Calculated properties

| Formula | Symmetry | System | Method | Remark | Result | measured |
|---|---|---|---|---|---|---|
| trigonal CaMnIrO6 | P312, trigonal | - | r2SCAN+U | - | total magnetic moment per atom 0.00 μB per atom | - |
| orthorhombic BaSn | Cmcm, orthorhombic | - | optB88-vdW | - | enthalpy of formation -0.74 eV atom⁻¹ | - |
| w-boron nitride | - | -2% (10-10) biaxial strain | non-SCC DFTB (tight binding) | - | wavenumber of the lowest-lying optical phonon at the Brillouin zone centre (negative if imaginary) 474.0 cm-1 | - |
| MgPtSi | Pnma | - | r²SCAN | - | fraction of incident solar radiation absorbed by a flat surface 30 %; Q_LSP (−ε′/ε″) at 633 nm 1.28; reflectance at 633 nm 74 %; visible light transmittance of a film 10 nm thick 40 % | - |
| ZrTi2C3 | P-3m1 | - | PBEsol | - | lattice parameter along the a axis 3.136 angstrom; lattice parameter c 7.642 angstrom; ρ 5.689 g/cm3; average nearest-neighbor distance 2.197 angstrom | - |
| tetragonal zirconium disulfide (ZrS2) | P4_2/nmc, tetragonal | - | PBE | - | calculated energy gap 0.81 eV | ZrS2 (1T octahedral layered, P-3m1): band gap 1.68 eV |
| zinc-blende gallium arsenide | - | - | AM05 | - | calculated energy gap 0.48 eV | band gap 1.4 eV (cubic, 298 K) |
| CsLiMgI4 | I222 | - | the RPA on the volume (on PBEsol's orbitals) | - | RPA equilibrium volume 43.76 Å³ per atom | - |
| orthorhombic tungsten trioxide (WO3) | Cmcm, orthorhombic | +1.6% (010) biaxial strain | PBE | doubtful | harmonic average of the effective mass of holes over crystal directions 1.721 mₑ | - |
| L12 NaPb3 | - | - | PBEsol | - | mean density of states in a window of roughly ±0.2 eV centred on EF 0.505 states/eV per atom; modulus of rigidity (Hill average) 13.37 GPa; Young's modulus (Voigt–Reuss–Hill average) 35.98 GPa; elastic tensor component C11 50.80 GPa; elastic tensor component C12 32.81 GPa; elastic tensor component C44 17.45 GPa | - |
| hexagonal U2Cr | P6/mmm, hexagonal | - | r²SCAN | - | total magnetic moment per atom 0.00 μB per atom | - |
| crystal of GeO2 with indium doping of 10^15 per cm³, thermally annealed at 1000 °C following 1200 °C growth at anion share 0.9 under hydrogen at 10^0 bar | - | - | VASP (PBEsol with hybrid band edges) | hydrogen from H2 or its compound with the anion, whichever gives it the lower chemical potential | acceptor level above the valence band maximum 0.112 eV | - |
| monoclinic LiCuO2 | P2_1/c, monoclinic | - | r²SCAN | - | ρ 4.63 g/cm3; signed distance to the hull of all other phases (positive above) 57 meV per atom; E_coh per atom 4.01 eV atom⁻¹ | - |
| rhombohedral Fe2Ga2S5 | R-3m, rhombohedral | - | r2SCAN+rVV10 | - | enthalpy of formation -0.64 eV atom⁻¹ | - |
| rhombohedral NaGeBr3 | R3c, rhombohedral | - | PBEsol | - | high-frequency dielectric constant ε∞ 4.99; frequency of the lowest Γ-point optical mode 38 cm-1; ω_max(Γ) with LO–TO splitting 202 cm-1; mean polar phonon frequency 76 cm-1 | - |
| delafossite silver indium oxide | - | +4.5% (0001) biaxial strain | PBEsol on HSE06 bands + SOC | - | orientation-averaged electron mobility at room temperature 254.9 cm2/V·s; average in-plane electron mobility at room temperature (strain plane) 245.2 cm2/V·s; out-of-plane electron mobility at room temperature under in-plane strain 274.4 cm2/V·s | AgInO2 (delafossite, R-3m): electron mobility 1.4 cm²/(V s) (film, 3.3e+20 carriers per cm³, 298 K, Hall mobility, Sn-doped, degenerate n-type) |